crystal  space group  case  functional  theoretical energy band gap [eV]  expt.
tetragonal Pt₂Si  -  uniaxially strained by +1% along [001]  r2SCAN+SOC  0.0  -
TlGeCl2F  P21/m  -  r2SCAN+rVV10  3.5  -
KTe₅TiU  Pmma  -  HSE06  0.0  -
orthorhombic Cu₂GeSe₃  -  -  HSE06  0.1  band gap 0.8 eV (thermal gap)
GaSbO4  P21/c  -  HSE06  3.1  -
O₈SnTi₃  P2/m  -  HSE06  3.5  -
RbCmSiS₄  Pnma  -  r2SCAN+rVV10  3.0  -
LaBi7Ti6O24  P1  -  r2SCAN  2.8  -
PdPtNi4B2  Amm2  -0.8% biaxial strain in the (001) plane  r2SCAN  0.0  -
Pt₄S₇Se₃Ta  P3m1  +4.5% [1-100]/[0001] shear strain  HSE06+D3(BJ)  0.0  -
AgCs₂O₁₂Pu₃  R-3m  -  HSE06  2.0  -
GeNi₂Sr₂  C2/c  -  HSE06  0.0  -
wurtsalt ZnZrN2  P3m1  -  HSE06  3.2  -
Ac₄GeI₄Si  P2/m  -  B1WC  1.0  -
luzonite-type In₀.₂₅Ga₀.₇₅As  -  -  evGW@r2SCAN  1.1  In0.25Ga0.75As (alloy, F-43m): band gap 1.18 eV (film, strained on GaAs, optical measurement)
Fe₂Ga₃Mn₄  I4/mmm  -  r2SCAN  0.0  -
MnNi₄Pt  Cmmm  ε = +1.5% along [100], all other strain components zero  HSE12s  0.0  -
B1 SeZn  -  pressure: 4 GPa  AM05  0.0  SeZn (zincblende, F-43m) at ambient pressure: band gap 2.7 eV (298 K)
BeCuInSe₃  Cm  -  r2SCAN+D4  0.7  -
Nb₃Ni₄Ru₅  Pmmm  biaxially strained by -3% in the (100) plane, cell otherwise fixed  HISS  0.0  -
CuMn  P4/mmm  -  LDA  0.0  -
BaBiLaO₆Sr  P222  -  HSE06  3.6  -
AuLuSi  P-6m2  -  HSE06  0.0  -
FeNb₂O₇  P2/c  -  r2SCAN+U+rVV10  0.6  -
CsO₂Sm  R-3m  -  PBEsol  0.0  -
Ir₂Ni  P-3m1  uniaxially strained by -1% along [11-20]  PBEsol+DMFT  0.0  -
AgGa₃Sc₂  Pmm2  pressure: 16 GPa  r2SCAN  0.0  -
CaCl₆TiTl  C2/c  -  HSE06  2.6  -
Ag₃S₆Sc₂Y  C2/m  -  HSE06  2.7  -
NbS₂  R-3m  under biaxial strain of -1% in the (0001) plane  HSE06+D3(BJ)  0.0  unstrained NbS2 (P63/mmc): band gap 0 eV (a metal, no gap)
AgBr₅Fe  C2/c  -  HSE06  0.5  -
AcBBaS₄  P2₁/m  -  HSE06  3.4  -